Computed values

Q: What does r2SCAN give for Gd2MoO2 [I4/mmm] (+2% uniaxial strain along [001], other dimensions held)?
A: The net magnetization is 3.61 Bohr magnetons per atom.

Task: estimate the HSE06 result for MgInO(BO3) [Pnma].
Answer: calculated smallest direct gap 4.50 eV

Task: estimate the r²SCAN+rVV10 result for DyIn3Te6Y2 [C2/m, no. 12].
Answer: D(EF) with spin-orbit interaction 0.016 per eV per atom

Q: What does r2SCAN give for Br4CaH4Sr3 [P4mm, no. 99]?
A: The r²SCAN bandgap excluding SOC is 4.20 eV.

Q: What does r²SCAN+U give for Co2La3O9Sc [P-3m1, no. 164] (remark: has imaginary modes)?
A: The wavenumber of the most imaginary phonon mode is -185 1/cm and the highest phonon frequency ω_max is 824 1/cm.

Task: estimate the r²SCAN+U result for Ba3Nb2MoO9 [P-3m1].
Answer: incompressibility 171 GPa

Task: estimate the r2SCAN result for In_{Ga}-Mg_{Ga} in wurtzite GaN.
Answer: complex binding energy for In_{Ga}⁰ + Mg_{Ga}¹⁻ → (In_{Ga}-Mg_{Ga})¹⁻ (energy cost of separating the pair) -0.02 eV

Q: What does r²SCAN with spin–orbit coupling give for Ba2SSe3Ti [Immm, no. 71] (remark: The undoped crystal's own electrons and holes change the coefficient by 10 μV/K or more up to 10²⁰ per cm³ at 300 K, up to 10²⁰ at 600 K and up to 10²¹ at 900 K, and the second set's often at heavier doping and lower temperature too. Those values, of which some even have their sign reversed, hang on the gap, and on giving electrons and holes the same relaxation time. r2SCAN usually makes a gap too narrow. HSE06 gives these bands a gap of 0.36 eV)?
A: The intrinsic σ/τ at 300 K is 2.7 ×10¹⁸ per Ω m s, the intrinsic σ/τ at 600 K is 6.5 ×10¹⁸ per Ω m s and the intrinsic σ/τ at 900 K is 10 ×10¹⁸ per Ω m s.

Task: estimate the r²SCAN+rVV10 result for BaMn2Sb2 [I4/mmm].
Answer: highest phonon frequency ω_max 214 1/cm, maximum ωLO(Γ) 212 1/cm, mean phonon frequency 120 1/cm, Debye characteristic temperature from the first moment of the phonon spectrum 231 K, widest gap in the phonon density of states 13 1/cm and vibrational energy at 0 K 22.4 meV/atom
When BaMn2Sb2 (I4/mmm) is measured, the Debye temperature is 202 K (tetragonal ThCr2Si2-type, calorimetric, heat capacity).

Q: What does r2SCAN give for Ca2LaOSn [P4/mmm, no. 123]?
A: The average interband dielectric loss factor ε″ over the 800–2500 nm band is 10.

Q: What does r2SCAN give for CeF8Rb3 [I4/mmm, no. 139]?
A: The calculated Eg is 0.00 eV.

Task: estimate the r2SCAN result for SrAgGa3 [Cmcm].
Answer: product of resistivity and electron mean free path along the least favourable axis 18.0 ×10⁻¹⁶ Ω m²

Task: estimate the r²SCAN+rVV10 result for Ca3SnTe4 [P4/mmm, no. 123].
Answer: E_f -1.50 eV atom⁻¹

Task: estimate the r2SCAN result for Sr2BiSbO2S3 [P-1] (P-1 order with 60% unlike pairs).
Answer: calculated density 5.166 g/cm³, average nearest-neighbor distance 2.322 Å, a-axis length 6.835 Å, cell length b 7.918 Å and cell length c 8.210 Å

Q: What does r2SCAN give for FeSn2Ti6 [P-62m, no. 189]?
A: The ⟨V_Bader⟩(Ti) is 13.1 Å3, the ⟨V_Bader⟩(Fe) is 21.7 Å3 and the ⟨V_Bader⟩(Sn) is 28.8 Å3.

Q: What does HSE06 give for BrCl5Fr2Sn [I4mm, no. 107]?
A: The calculated Eg is 3.46 eV.

Task: estimate the r2SCAN result for Au5Pd [Cmmm, no. 65].
Answer: elastic stiffness constant C11 179 GPa, elastic stiffness constant C12 149 GPa, elastic stiffness constant C13 141 GPa, elastic stiffness constant C22 177 GPa, elastic stiffness constant C23 153 GPa and elastic stiffness constant C33 182 GPa

Task: estimate the optB88-vdW result for CaIrRh [Imma, no. 74].
Answer: DOS within ~0.2 eV of EF 0.952 states/eV per atom

Task: estimate the r²SCAN with HSE06 band edges result for the V_{Ag} defect in Ag2Ga2S3Se [C2, no. 5] (under the most favorable growth conditions for the defect).
Answer: defect formation energy E^f for a mid-gap Fermi level 0.09 eV

Task: estimate the r²SCAN+rVV10 result for amorphous indium-germanium-selenium (6 at.% In, 5 at.% Ge and 89 at.% Se) (remark: a learned potential made the glass).
Answer: mass density (ρ) 4.42 g/cm³

Q: What does r²SCAN+rVV10 give for BiNa2Se4Tl [P2/m, no. 10]?
A: The shortest Tl–Se bond length is 2.86 Å, the shortest Bi–Se bond length is 2.93 Å and the shortest Na–Se bond length is 2.97 Å.

Task: estimate the PBEsol result for the (10-11) facet of N3SiTi4 [P6_3/mmc, no. 194].
Answer: surface energy σ 2.04 J m⁻²

Q: What does LDA give for a sheet of InSb2Se (two layers, turned 180°, Sb over Se) (remark: doubtful)?
A: The interlayer binding energy Eb of the two sheets is 0.268 J m⁻².

Q: What does r²SCAN+U give for CrInO6Sr3 [R-3c, no. 167]?
A: The root-mean-square displacement of strontium along the c axis at 298 K is 0.074 Å, the 298 K rms displacement ⟨u_⊥c²⟩^(1/2) of strontium atoms is 0.072 Å, the root-mean-square displacement of indium along the c axis at 298 K is 0.055 Å, the 298 K rms displacement ⟨u_⊥c²⟩^(1/2) of indium atoms is 0.070 Å, the root-mean-square displacement of chromium along the c axis at 298 K is 0.054 Å and the 298 K rms displacement ⟨u_⊥c²⟩^(1/2) of chromium atoms is 0.061 Å.